Calculated properties

- NaInCl₂ in P4/mmm, No. 123: r2SCAN+rVV10 density 3.12 g/cm^3, E_hull (compound itself excluded from the hull) 123 meV per atom, cohesive energy per atom 3.06 eV/atom
- MoN in P-6m2: r²SCAN V/N 10.0 Å^3/atom [measured: MoN (P63mc): volume 10.01 Å³/atom (diffraction)]
- CrPS in Pmn2₁, No. 31, transition: Curie: r2SCAN+rVV10 fit to orders mean-field T_C from exchange constants fitted to the energies of magnetic configurations 453 K, θ_CW (fit to energies of magnetic configurations) 453 K, spin-wave bandwidth (total-energy mapping method) 156 meV, spin wave stiffness coefficient from exchange constants fitted to spin configurations 119 meV Å²
- NiH in Fm3̄m, No. 225, double counting: fixed, kelvin: 600: PBEsol+DMFT at 600 K with a fixed double counting, paramagnetic energy gap from paramagnetic DMFT 0.0 eV, DMFT mass renormalization 1.6, electronic specific heat coefficient γ per formula unit from dynamical mean-field theory 2.5 mJ/(mol K²), largest persistent on-site moment along one axis in the paramagnetic DMFT solution 0.1 Bohr magnetons, largest equal-time local moment along one axis in DMFT 0.98 Bohr magnetons